First-principles data

According to DFT (PBE), ScAl₂N₃ [I4̄m2] has an electron effective mass m* of 0.47 m_e.

According to r2SCAN meta-GGA, Pd₂Ga [P6/mmm] has a net spin moment of 0.00 μ_B/atom.

When CoP (Pnma) is measured, the volume is 11.66 Å³/atom (diffraction). At the DFT (PBE) level, CoP [Pnma] shows an atomic volume of 11.5 Å3/atom.

According to DFT (PBEsol), C15 lanthanum dialuminide (remark: without LO-TO splitting) has a highest optical phonon frequency at Γ of 329 1/cm.

According to r2SCAN meta-GGA, Tl(CN)₂ [I4₁/a] (remark: without LO-TO splitting) has a highest optical phonon frequency at Γ of 2235 1/cm.

According to r²SCAN+rVV10, LiSb₃O₄Cl₂ [Amm2] has a largest Brillouin scattering figure of merit n⁷p²/ρv of 508.8 10⁻⁹ m² s/kg, a pressure derivative of the average refractive index (dn/dP) of 13.19 10⁻³ per GPa, a maximum stress-optic constant C of 20.1 per TPa and a maximum acousto-optic figure of merit M2 for longitudinal waves of 15 10⁻¹⁵ s³/kg.

According to r2SCAN meta-GGA, LiBa₂AgH₆ [P4/mmm] has an electron effective mass m* of 0.54 m_e.

According to r2SCAN meta-GGA, Y₁₂Pd₂Tl₃ [I4/mmm] has a calculated bandgap energy of 0.00 eV.

According to HSE06 hybrid DFT, BiTaO4 [I41/a] has a net spin moment of 0.00 μ_B/atom.

Experimentally, BaAl2Se4 (P4/nnc) has a density of 4.18 g/cm³ (directly measured density). At the r²SCAN+rVV10 level, BaAl₂Se₄ [I422] shows a calculated density of 4.22 g/cm3, an energy relative to competing phases of 9 meV/atom and a cohesive energy of the solid of 4.44 eV atom⁻¹.

According to HSE06 hybrid DFT, chromium vanadate [I4₁md] has a net spin moment of 0.50 μ_B/atom.

According to r²SCANh, Tl₂P₂S₆ [Immm] has a calculated smallest valence-to-conduction band separation at the same k-point of 2.69 eV, a calculated density of 4.29 g/cm3 and an energy relative to competing phases of -40 meV/atom.

At the PET-OMAD level, CaNbN2 [R-3m] shows a MLIP-predicted thermal pressure coefficient αK_T at 300 K of 4.77 MPa/K.

According to r2SCAN meta-GGA, Sr₂Pb₃ [P4/mbm] has a calculated density of 7.58 g/cm3, an energy relative to competing phases of 8 meV/atom, a cohesive energy of the solid of 3.01 eV atom⁻¹ and a DOS at EF of 0.50 per eV per atom.

At the r2SCAN meta-GGA level, Zr₃Tl [Pm3̄m] shows a calculated density of 8.87 g/cm3, a cohesive energy of the solid of 4.94 eV atom⁻¹ and a DOS at EF of 0.74 per eV per atom.

At the PET-OMat-S (machine-learned potential) level, rock salt yttrium arsenide [Fm3̄m] (-4.5% biaxial strain in the (001) plane, other dimensions held) shows an E(ε) − E(0) of 71.62 meV/atom and an average in-plane stress (tensile positive) of -11.66 GPa.

At the r²SCAN+rVV10 level, CuSe [Pmmn] shows a net spin moment of 0.00 μ_B/atom.

According to r2SCAN meta-GGA, La₃Mg [Pm3̄m] has a ΔHf of -0.04 eV atom⁻¹.

According to r2SCAN meta-GGA, Hg₃AsS₄Br [P6₃mc] has a calculated density of 6.26 g/cm3, an energy relative to competing phases of 8 meV/atom and a cohesive energy of the solid of 2.22 eV atom⁻¹.

At the PET-OMAD-S+D3(BJ) (machine-learned potential) level, a sheet of CdTeMoO₆ [P4̄2₁m] (2 layers) shows a cleavage energy Ecl of 0.75 J/m2.

At the DFT (PBEsol) level, SrCd2Sb2 [P-3m1] shows an elastic stiffness constant C44 of 11.65 GPa, a Poisson's ratio (Voigt–Reuss–Hill average) of 0.314, an aggregate compressional wave velocity VP of 3.284 km/s, an aggregate shear-wave velocity VS of 1.710 km/s and a ΘD (elastic) of 184.0 K.

According to r2SCAN meta-GGA, KSbTe₂ [R3̄m] has a calculated density of 4.82 g/cm3 and a cohesive energy of the solid of 2.60 eV atom⁻¹.

At the r²SCAN+U level, MnPd₂F₆ [P4₂/mnm] shows a calculated density of 5.13 g/cm3 and an energy relative to competing phases of 11 meV/atom.

At the DFT (PBEsol) level, MoTc₂Si [Fm3̄m] shows a logarithmic average phonon frequency ω_log of 18.5 meV, a London magnetic penetration depth of the defect-free crystal of 53 nm, an intrinsic coherence length ξ0 of 207 nm, a superconducting gap variation over the Fermi surface of 71 % and an electron–phonon coupling constant times mean square phonon energy of 240 meV².

At the PBEsol, with HSE06's band energies level, YHSe [P-6m2] (carriers: holes) shows a μp along the axis of maximum hole mobility, from full matrix elements of 480 cm² V⁻¹ s⁻¹, a basal-plane hole mobility (tetragonal, trigonal or hexagonal crystal) of 480 cm² V⁻¹ s⁻¹, a μp ∥ c (uniaxial crystal) of 140 cm² V⁻¹ s⁻¹, a μ(m*_DOS/m0)^(3/2) for holes of 60 cm² V⁻¹ s⁻¹, a hole transport lifetime τtr of 51 fs and a magnitude of the Seebeck coefficient at a hole concentration of 10¹⁸ cm⁻³ in that model of 310 μV K⁻¹.

According to GW (G0W0 from r²SCAN), K₄Po₃ [R3̄m] (start: r²SCAN) has a calculated bandgap energy of 2.19 eV.

According to DD-r²SCANH with spin-orbit coupling, cesium hexafluoroarsenate [F4̄3m] has a calculated bandgap energy of 14.10 eV.

According to PET-OMAD-S (machine-learned potential), Nb₃W₃Al₂ [R32] has a Voigt–Reuss–Hill shear modulus of 86.10 GPa, a Young's modulus E in the Hill approximation of 224.7 GPa, an elastic stiffness constant C11 of 301.6 GPa, an elastic stiffness constant C12 of 130.7 GPa, an elastic stiffness constant C13 of 143.7 GPa and an elastic stiffness constant C33 of 284.4 GPa.

According to PBE force theorem, LiMnPdGe [F4̄3m] (transition: Curie) has a paramagnetic Curie temperature θp (force theorem) of 941 K, an energy width of the spin-wave dispersion within the force-theorem approach of 150 meV and a Dsw (magnetic force theorem) of 342 meV Å².

According to DFT (PBEsol), matlockite-type BaFCl (at 3 GPa) (remark: without LO-TO splitting) has a highest optical phonon frequency at Γ of 303 1/cm.

At the DFT (PBE) level, La₆InN₃ [Amm2] shows a calculated density of 6.64 g/cm3, an energy relative to competing phases of 28 meV/atom, a cohesive energy of the solid of 5.28 eV atom⁻¹ and a DOS at EF of 0.75 per eV per atom.

According to PBE0@PBE, BiSbSeTe₂ [R3m] has a calculated minimum vertical band gap of 0.895 eV.